First-principles data

* thallium lead iodide TlPbI$_3$ (space group #63), mobile electrons: HSE06 with spin–orbit coupling peak τ-scaled power factor σS²/τ at room temperature 6.8 ×10¹⁰ W/(m K² s), peak τ-scaled power factor σS²/τ at 600 K 14 ×10¹⁰ W/(m K² s), peak τ-scaled power factor σS²/τ at 900 K 21 ×10¹⁰ W/(m K² s)
* Ba3Zn3(TeO6)(PO4)2 (space group P321), holes: r2SCAN with spin–orbit coupling peak τ-scaled power factor σS²/τ at room temperature 8.2 ×10¹⁰ W/(m K² s), peak τ-scaled power factor σS²/τ at 600 K 10 ×10¹⁰ W/(m K² s), peak τ-scaled power factor σS²/τ at 900 K 11 ×10¹⁰ W/(m K² s)
* lisiguangite (CuPtBiS$_3$): GGA-PBEsol heat of formation -0.4 eV atom⁻¹
* Ba3(BO3)2 (space group C2/m): r²SCAN conduction-band effective mass at 21° from the normal to the (001) plane 0.51 m_0, effective electron mass in the b direction 0.67 m_0, effective mass of electrons at an angle of 5° to [10$\bar{1}$] 0.96 m_0
* beta-CdTeO$_3$ (space group #62): HSE06+D3 volume per atom 14 Å^3/atom; vs experiment: volume = 14.95 Å³/atom (293 K, diffraction)
* strontium mercury fluoride Sr$_2$HgF$_6$ (space group #71): r²SCAN elastic stiffness constant C$_{44}$ 22.9 GPa, elastic stiffness constant C$_{55}$ 37.4 GPa, elastic stiffness constant C$_{66}$ 13.2 GPa
* Sr$_3$Sc$_2$O$_5$Te (space group #123): HSE theoretical E$_g$ 3.2 eV
* Sr$_4$NTe$_2$ (space group #139): r2SCAN+rVV10 N 2p PDOS per atom integrated over occupied states 4.9, barycentre of the filled part of the N 2p band referenced to the Fermi energy -3.05 eV, Te 5s PDOS per atom integrated over occupied states 1.8, barycentre of the filled part of the Te 5s band referenced to the Fermi energy -12.96 eV, Te 5p PDOS per atom integrated over occupied states 5.3, barycentre of the filled part of the Te 5p band referenced to the Fermi energy -4.64 eV
* BaRh$_2$In$_2$ intermetallic (space group #12): r²SCAN average Bader volume of Ba 26.7 Å^3, average Bader volume of Rh 22.6 Å^3, average Bader volume of In 25.0 Å^3
* PtSnTe$_3$S (space group #156), -0.5% uniaxial strain along [11-20]: SCAN+rVV10 theoretical E$_g$ 0.0 eV
* AgBi$_2$SbS$_5$ (space group #36): r2SCAN+rVV10 DOS-weighted average of E − E$_{VBM}$ over occupied Sb 5s states -8.52 eV, Sb 5p PDOS per atom integrated over occupied states 2.4, S 3p PDOS per atom integrated over occupied states 4.7, DOS-weighted average of E − E$_{VBM}$ over occupied S 3p states -2.98 eV
* CuAu-ordered GaAlN2 (space group P-4m2), Si on Al's site, in the growth that favours it most: r2SCAN with HSE06 band edges E$_f$(q = +1, E$_F$ = E$_{VBM}$) -2.54 eV, E$_f$(q = 0, E$_F$ = E$_{VBM}$) 1.58 eV
* Ag$_2$CuGeTe$_4$ (space group #82): r2SCAN+rVV10 plasma energy ħω_p 2.75 eV, rms band velocity at the Fermi level 3.75 ×10⁵ m/s, product of electrical resistivity ρ and carrier mean free path λ 27.0 ×10⁻¹⁶ Ω m², plasma frequency along the direction where it is lowest 2.75 eV, ω$_p$,max 2.76 eV, ρ × λ (best axis) 26.7 ×10⁻¹⁶ Ω m²
* URb2Cl5F (space group Cm): r2SCAN+U average Rb Bader charge 0.90 e, average U Bader charge 2.49 e, average Cl Bader charge -0.71 e, average F Bader charge -0.72 e
* La2ZnGa3Al4 (space group P-4m2): r²SCAN DOS at the Fermi level 0.39 per eV per atom
* double perovskite Ba$_2$ZnMoO$_6$, interstitial H atom (H$_{i}$): r2SCAN with HSE06 band edges (remark: further charges may be stable) (+1/0) level relative to the valence band maximum 2.97 eV, donor ionization energy (+1/0) 0.66 eV